crystal  symmetry  system  method  result  experiment
Pt2CuAl  I4/mmm  -  r2SCAN, harmonic  ratio of the lowest phonon gap's upper edge to its lower (1 if there is no gap) by r2SCAN 1.15; zero-point energy by r2SCAN 31.1 meV per atom; vibrational entropy at 298 K by r2SCAN 136.8 J/(mol K)  -
zinc-blende aluminium nitride (AlN)  -  -  DFT (PBEsol)  mean linear thermal expansion coefficient at 300 K 3.071 10⁻⁶/K; mean Grüneisen parameter at 300 K 0.771; heat capacity at constant pressure at 300 K 30.58 J/(mol K); entropy at 298.15 K 20.68 J/(mol K)  AlN (P63mc): linear thermal expansion coefficient 4.3 10⁻⁶/K (ceramic, 298 to 673 K, 99.8% pure), standard entropy 20.2 J/(mol K) (298.15 K, evaluated compilation); AlN (wurtzite, P63mc): heat capacity 30.1 J/(mol K) (298 K)
Al2SiCN2  R3m  -  PBEsol, quasi-harmonic to first order, at constant pressure, with the electrons' part, if any  heat capacity at constant pressure at 300 K by PBEsol 89.4 J/(mol K)  -
GaBP2  P-4m2  -  DFT (PBEsol)  mean linear thermal expansion coefficient at 300 K 4.310 10⁻⁶/K; mean Grüneisen parameter at 300 K 0.738; heat capacity at constant pressure at 300 K 76.64 J/(mol K); entropy at 298.15 K 73.24 J/(mol K)  -
α-copper(I) gallium oxide (CuGaO2)  -  at 10 GPa  DFT (PBEsol)  lowest optical phonon at the zone centre (negative if imaginary) 126.8 cm⁻¹; mean linear thermal expansion coefficient at 300 K 5.081 10⁻⁶/K; thermal expansion coefficient across the c axis at 300 K 7.425 10⁻⁶/K; thermal expansion coefficient along the c axis at 300 K 0.393 10⁻⁶/K; mean Grüneisen parameter at 300 K 1.000; heat capacity at constant pressure at 300 K 75.52 J/(mol K)  -
wurtzite MgS  P63mc  -  PBEsol, harmonic  ratio of the lowest phonon gap's upper edge to its lower (1 if there is no gap) by PBEsol 1.08; zero-point energy by PBEsol 45.0 meV per atom; vibrational entropy at 298 K by PBEsol 52.2 J/(mol K)  MgS (cubic, Fm-3m): standard entropy 50.3 J/(mol K) (298 K)
niobium hemicarbide (Nb2C)  P-3m1  -  PET-OMAD, quasi-harmonic to first order, at constant pressure (on a structure that the potential relaxed and DFT didn't)  heat capacity at constant pressure at 300 K by a learned potential 59.7 J/(mol K)  NbC0.5 (alloy, β-Nb2C): heat capacity 7.59 cal/(mol K) (298.15 K)
CdZn2O3  I-4m2  -  PET-OMAD-S (machine-learned potential)  lowest optical phonon at the zone centre (negative if imaginary) 73.41 cm⁻¹; mean linear thermal expansion coefficient at 300 K 3.238 10⁻⁶/K; mean Grüneisen parameter at 300 K 0.477; heat capacity at constant pressure at 300 K 123.96 J/(mol K); entropy at 298.15 K 150.60 J/(mol K)  -
Ag5BiSe4  Cmc21  -  PBEsol, harmonic, at constant volume  harmonic heat capacity at 298 K by PBEsol 243 J/(mol K)  -
O3-lithium cobalt dioxide (LiCoO2)  -  at 5 GPa  DFT (PBEsol)  lowest optical phonon at the zone centre (negative if imaginary) 278.2 cm⁻¹; mean linear thermal expansion coefficient at 300 K 9.444 10⁻⁶/K; thermal expansion coefficient across the c axis at 300 K 6.745 10⁻⁶/K; thermal expansion coefficient along the c axis at 300 K 14.84 10⁻⁶/K; mean Grüneisen parameter at 300 K 1.317; heat capacity at constant pressure at 300 K 70.88 J/(mol K)  LiCoO2 (R-3m) at ambient pressure: linear thermal expansion coefficient 13 10⁻⁶/K (polycrystal, 95% dense, 323 to 673 K, dilatometry), heat capacity 71.56 J/(mol K) (298.15 K, adiabatic calorimetry)
Ra2VWO6  Fm-3m  element: V  harmonic phonons (r2SCAN+U, with PBE+U's Born charges)  ratio of the lowest phonon gap's upper edge to its lower (1 if there is no gap) by r2SCAN+U 1.07; zero-point energy by r2SCAN+U 57.7 meV per atom; vibrational entropy at 298 K by r2SCAN+U 229 J/(mol K); harmonic heat capacity at 298 K by r2SCAN+U 201 J/(mol K); mean frequency of V's vibrations by r2SCAN+U 236 cm⁻¹; root-mean-square displacement of V along one axis at 298 K by r2SCAN+U 0.063 Å  -
NbVN2  P-6m2  -  DFT (PBEsol)  lowest optical phonon at the zone centre (negative if imaginary) 254.3 cm⁻¹; mean linear thermal expansion coefficient at 300 K 4.547 10⁻⁶/K; thermal expansion coefficient across the c axis at 300 K 4.952 10⁻⁶/K; thermal expansion coefficient along the c axis at 300 K 3.737 10⁻⁶/K; mean Grüneisen parameter at 300 K 1.512; heat capacity at constant pressure at 300 K 70.72 J/(mol K)  -
LuScP2O8  I-4m2  -  PET-OMAD-S (machine-learned potential)  mean linear thermal expansion coefficient at 300 K 9.608 10⁻⁶/K; thermal expansion coefficient across the c axis at 300 K 12.94 10⁻⁶/K; thermal expansion coefficient along the c axis at 300 K 2.943 10⁻⁶/K; mean Grüneisen parameter at 300 K 1.720; heat capacity at constant pressure at 300 K 205.6 J/(mol K); entropy at 298.15 K 193.3 J/(mol K)  -
NiAs-type PtSn  P63/mmc  -  PET-OMAD-S (machine-learned potential)  lowest optical phonon at the zone centre (negative if imaginary) 79.42 cm⁻¹; mean linear thermal expansion coefficient at 300 K 9.897 10⁻⁶/K; thermal expansion coefficient across the c axis at 300 K 12.61 10⁻⁶/K; thermal expansion coefficient along the c axis at 300 K 4.473 10⁻⁶/K; mean Grüneisen parameter at 300 K 1.956; heat capacity at constant pressure at 300 K 49.26 J/(mol K)  heat capacity 50.2 J/(mol K) (298.15 K)
K2TlAg3S3  Cmcm  -  PBEsol, harmonic  ratio of the lowest phonon gap's upper edge to its lower (1 if there is no gap) by PBEsol 1.4; zero-point energy by PBEsol 23.9 meV per atom; vibrational entropy at 298 K by PBEsol 403.2 J/(mol K)  -
CsBa2InPa2O9  P-3m1  temperature: 300  self-consistent phonons (a learned potential corrected by r2SCAN, on DFT's structure as the potential relaxed it when warm)  vibrational free energy at 300 K by SCPH in a potential corrected to r2SCAN 0.3 meV per atom; vibrational entropy at 300 K by SCPH in a potential corrected to r2SCAN 422 J/(mol K); temperature from which it is stable by SCPH in a potential corrected to r2SCAN 120 K  -
D022 TiAl3  I4/mmm  at 6 GPa  DFT (PBEsol)  entropy at 298.15 K 83.20 J/(mol K)  TiAl3 (γ, I4/mmm) at ambient pressure: standard entropy 94.6 J/(mol K) (298 K)
La3Ru  Pnma  -  PBEsol, harmonic, at constant volume  harmonic heat capacity at 298 K by PBEsol 98.8 J/(mol K)  -
Ga2AlAs3  P3m1  -  PET-OMAD-S (machine-learned potential)  entropy at 298.15 K 192.36 J/(mol K)  -
LaMg3  Fm-3m  -  PBEsol with the coupling to phonons  Sommerfeld coefficient γ 6.45 mJ/(mol K²)  Sommerfeld coefficient 3.7 mJ/(mol K²) (specific heat)
ScCuS2  P3m1  -  DFT (PBEsol)  lowest optical phonon at the zone centre (negative if imaginary) 108.6 cm⁻¹; mean linear thermal expansion coefficient at 300 K 11.44 10⁻⁶/K; thermal expansion coefficient across the c axis at 300 K 9.937 10⁻⁶/K; thermal expansion coefficient along the c axis at 300 K 14.45 10⁻⁶/K; mean Grüneisen parameter at 300 K 1.552; heat capacity at constant pressure at 300 K 91.72 J/(mol K)  -
IrSbTe  P213  -  PBEsol, harmonic  ratio of the lowest phonon gap's upper edge to its lower (1 if there is no gap) by PBEsol 1; zero-point energy by PBEsol 28.5 meV per atom; vibrational entropy at 298 K by PBEsol 103.5 J/(mol K); harmonic heat capacity at 298 K by PBEsol 71.1 J/(mol K)  -
antifluorite dimagnesium stannide (Mg2Sn)  -  temperature: 600  self-consistent phonons (a learned potential corrected by r2SCAN, on DFT's structure as the potential relaxed it when warm)  vibrational entropy at 600 K by SCPH in a potential corrected to r2SCAN 151.5 J/(mol K); temperature from which it is stable by SCPH in a potential corrected to r2SCAN 0.0 K; anharmonicity σ, without zero-point motion, at 600 K by SCPH in a potential corrected to r2SCAN 0.32  -
CaAl2Ge2  P-3m1  element: Ge  PBEsol, harmonic, at constant volume  harmonic heat capacity at 298 K by PBEsol 114.5 J/(mol K)  -